Calculated properties

Compound; Symmetry; experimental value; Functional; Remark; Result
SrBeGeO4; I-4; -; HSE06; -; "calculated Eg^dir 6.24 eV; calculated band gap including spin-orbit coupling 6.19 eV"
BaSrCu2S3; Pmmm; -; r2SCAN; -; calculated Eg^dir 0.47 eV
Na3EuF7; Cm; -; HSE06; -; calculated Eg^dir 1.38 eV
C6H9N3S; P-1; -; HSE06; -; "calculated Eg^dir 3.76 eV; calculated band gap including spin-orbit coupling 3.74 eV"
K3BrF6; P21/c; -; HSE06; -; "calculated Eg^dir 5.03 eV; calculated band gap including spin-orbit coupling 4.97 eV"
Ca2HfSnN4; P2/m; -; HSE06; -; "calculated Eg^dir 2.41 eV; calculated band gap including spin-orbit coupling 2.22 eV; calculated minimum direct band gap with spin-orbit coupling 2.37 eV"
K3Nd2AcTe6; C2/m; -; HSE06; 4f levels left out; "calculated Eg^dir 2.54 eV; calculated band gap including spin-orbit coupling 1.80 eV; calculated minimum direct band gap with spin-orbit coupling 2.41 eV"
MnCrF5; C2/c; -; GW (G0W0 from r2SCAN); -; "calculated Eg^dir 4.53 eV; calculated band gap including spin-orbit coupling 4.49 eV; magnitude of the valence-band-edge exchange splitting 3.78 eV; CBM splitting between the two spin channels 1.58 eV; quasiparticle weight at the valence band maximum 0.71; QP renormalization factor Z_CBM 0.71"
Ba2PbNpO6; C2/m; -; HSE06; -; calculated Eg^dir 2.98 eV
SrBiCuS3; P21/m; -; HSE06; -; "calculated Eg^dir 1.88 eV; calculated band gap including spin-orbit coupling 1.20 eV; calculated minimum direct band gap with spin-orbit coupling 1.21 eV"
Ag2FeCrO4; P-3m1; -; HSE06; -; calculated Eg^dir 2.71 eV
Sc11Nb3O24; P1; -; HSE06; -; "calculated Eg^dir 4.96 eV; calculated band gap including spin-orbit coupling 4.91 eV; calculated density 4.47 g/cm3; signed distance to the hull of all other phases (positive above) 14 meV per atom"
RbKGa3; I4/mmm; -; HSE06; -; "calculated Eg^dir 0.72 eV; calculated band gap including spin-orbit coupling 0.59 eV"
Ba2FeScAsO3; P4/nmm; -; HSE06; -; calculated Eg^dir 1.40 eV
KLuMg4S6; R-3m; -; HSE06; -; "calculated Eg^dir 4.03 eV; calculated density 2.95 g/cm3; signed distance to the hull of all other phases (positive above) 31 meV per atom"
Ba3NF3; P21/m; -; HSE06; -; "calculated Eg^dir 2.63 eV; calculated band gap including spin-orbit coupling 2.27 eV"
La7PCl12; R-3; -; r2SCAN+rVV10; -; calculated Eg^dir 0.13 eV
AgCoSe2; R-3m; -; r2SCAN; -; calculated Eg^dir 0.95 eV
ordered Mg0.8Zn0.2O; I4/m; -; HSE06+D3; -; "calculated Eg^dir 6.08 eV; calculated density 4.45 g/cm3; signed distance to the hull of all other phases (positive above) 13 meV per atom"
NaPdUSe3; Cmcm; -; r2SCAN; -; "calculated Eg^dir 0.47 eV; calculated band gap including spin-orbit coupling 0.29 eV"
AgInI4; I-4; -; HSE06; -; "calculated Eg^dir 2.82 eV; calculated band gap including spin-orbit coupling 2.49 eV; calculated minimum direct band gap with spin-orbit coupling 2.49 eV"
ZnW2O6; Cc; -; HSE06; -; calculated Eg^dir 0.69 eV
RbNaSe; P4/nmm; -; HSE06; -; "calculated Eg^dir 3.04 eV; calculated band gap including spin-orbit coupling 2.84 eV; calculated minimum direct band gap with spin-orbit coupling 2.91 eV"
C11H11N9O3; P-1; -; HSE06; -; "calculated Eg^dir 3.46 eV; calculated band gap including spin-orbit coupling 3.43 eV"
C20H14N2; P21; -; r2SCAN+rVV10; -; calculated Eg^dir 2.81 eV
copper germanate; P21/c; CuGeO3 (dehydrated dioptase type, R-3): band gap = 3.47 eV (powder, 300 K, UV-VIS reflectance); r2SCAN+U; -; calculated Eg^dir 2.00 eV
PtSiP; Pbca; -; HSE06; -; "calculated Eg^dir 0.53 eV; calculated band gap including spin-orbit coupling 0.56 eV; calculated minimum direct band gap with spin-orbit coupling 0.56 eV"
Ba5Bi3O; Fmmm; -; HSE06; -; "calculated Eg^dir 0.73 eV; calculated density 6.26 g/cm3; signed distance to the hull of all other phases (positive above) -2 meV per atom"
V3O2F6; P-1; -; HSE06; -; calculated Eg^dir 2.21 eV
chalcopyrite lithium gallium telluride; -; band gap = 2.41 eV, band gap = 2.31 eV (chalcopyrite); HSE06+D3; -; "calculated Eg^dir 2.84 eV; calculated band gap including spin-orbit coupling 2.16 eV; calculated density 4.94 g/cm3; signed distance to the hull of all other phases (positive above) -11 meV per atom"
CuCmO2; R-3m; -; r2SCAN; -; calculated Eg^dir 2.57 eV
manganese metasilicate clinopyroxene; -; -; r2SCANh; -; calculated Eg^dir 3.77 eV